Q: What does r2SCAN+rVV10 give for AuGaTe2 (No. 33)?
A: The electric field gradient Vzz at Ga is -1.12 ×10²¹ V/m², the Ga-site field-gradient asymmetry parameter is 0.74, the magnitude of CQ(Ga) is 4.64 MHz and the highest NQR transition frequency for Ga is 2.52 MHz.

Task: estimate the r2SCAN+rVV10 result for Ca3Cu2Zn2P4 (P-3m1).
Answer: D_calc 4.12 g/cm^3, energy relative to the most stable decomposition products 0 meV atom⁻¹ and atomization energy per atom 3.88 eV atom⁻¹

Task: estimate the evGW0@PBEsol result for ZnIn2Se4 (No. 111) (+1% (001) biaxial strain).
Answer: calculated minimum direct energy gap 1.746 eV
When unstrained ZnIn2Se4 (alloy, I-42m) is measured, the smallest direct gap is 1.82 eV.

Task: estimate the r2SCAN with HSE06 band edges result for a substitutional Ni impurity at the Sc site in Y3ScO6 (No. 36).
Answer: (0/1-) thermodynamic transition level above the valence band edge 2.11 eV, (0/1-) thermodynamic transition level below the conduction band edge 3.29 eV, (1-/2-) thermodynamic transition level above the valence band edge 3.35 eV, (1-/2-) thermodynamic transition level below the conduction band edge 2.04 eV, (2-/3-) thermodynamic transition level above the valence band edge 4.83 eV and (2-/3-) thermodynamic transition level below the conduction band edge 0.56 eV

Task: estimate the r2SCAN result for Nd5Si3C (No. 193).
Answer: real part ε1 of the complex permittivity for 633 nm light 5.9 and ε2 at 633 nm 15

Task: estimate the crystal optics for second-harmonic generation (r2SCAN+rVV10's bands, shifted to HSE06's gap) result for CaGeN2 (I-42d) (wavelength: 1064).
Answer: birefringent walk-off at the best phase-matching orientation for a 1064 nm pump 1.4 degrees, optical birefringence at 1064 nm 0.078 and min. phase-matched λ2ω 490 nm

Q: What does r2SCAN give for Ag3Zn2Al (Cmmm)?
A: The per-atom electron population of the occupied Ag(4d) states is 9.8, the mean energy of the filled silver 4d states measured from the Fermi level is -5.77 eV, the per-atom electron population of the occupied Zn(3d) states is 10, the mean energy of the filled zinc 3d states measured from the Fermi level is -8.01 eV, the per-atom electron population of the occupied Al(3p) states is 2.9 and the mean energy of the filled aluminum 3p states measured from the Fermi level is -3.92 eV.

Q: What does HSE06 + spin-orbit coupling give for PbS3 (No. 11)?
A: The intrinsic thermopower at 300 K is -116 μV K⁻¹, the intrinsic thermopower at 600 K is -53 μV K⁻¹ and the intrinsic thermopower at 900 K is -28 μV K⁻¹.

Task: estimate the LAK result for ScPtAuCu (No. 47) (+2.25% biaxial (001) strain at constant perpendicular cell length).
Answer: calculated E_gap 0.0 eV

Q: What does r2SCAN+rVV10 give for CsNa2TlI4 (P2/m)?
A: The electron effective mass along [001] is 0.41 mₑ, the effective mass of electrons along the crystallographic b axis is 0.56 mₑ and the conduction-band effective mass along the bc-plane normal is 1.3 mₑ.

Task: estimate the r2SCAN result for LiSr2RuN4 (No. 11).
Answer: electric field gradient Vzz at Li 0.059 ×10²¹ V/m², Li-site field-gradient asymmetry parameter 0.21, magnitude of CQ(Li) 0.057 MHz, highest NQR transition frequency for Li 0.029 MHz, electric field gradient Vzz at Ru -7.26 ×10²¹ V/m² and Ru-site field-gradient asymmetry parameter 0.02

Q: What does r2SCAN give for Y2SiSe (No. 141)?
A: The shortest Y–Si bond length is 2.87 angstrom and the shortest Y–Se bond length is 2.91 angstrom.

Q: What does r2SCAN give for Rb2Si4O9 (No. 176) (temp. 600 K)?
A: The κL ∥ a (within one 100 nm grain) is 2.2 W m⁻¹ K⁻¹, the κL along b in a single 100 nm grain is 2.2 W m⁻¹ K⁻¹ and the intragrain lattice thermal conductivity along c for a grain size of 100 nm is 4.0 W m⁻¹ K⁻¹.

Task: estimate the r2SCAN+rVV10 result for amorphous Ge34Sb13S30Te23 (remark: a learned potential made the glass; this method failed its lab check; its conductivities tend to be low).
Answer: thermal conductivity at 100 K from Allen-Feldman theory 0.159 W m⁻¹ K⁻¹, thermal conductivity at 150 K from Allen-Feldman theory 0.170 W m⁻¹ K⁻¹, thermal conductivity at 200 K from Allen-Feldman theory 0.175 W m⁻¹ K⁻¹, thermal conductivity at 250 K from Allen-Feldman theory 0.177 W m⁻¹ K⁻¹, thermal conductivity at 400 K from Allen-Feldman theory 0.180 W m⁻¹ K⁻¹ and thermal conductivity at 500 K from Allen-Feldman theory 0.181 W m⁻¹ K⁻¹

Q: What does r2SCAN give for the (211) facet of SrLa2O4 (No. 227) (remark: may be polar)?
A: The specific surface energy is 1.0 J m⁻².

Q: What does r2SCAN+rVV10 give for Rb2NaMgCl5 (No. 36)?
A: The hole effective mass along [100] is 1.4 mₑ.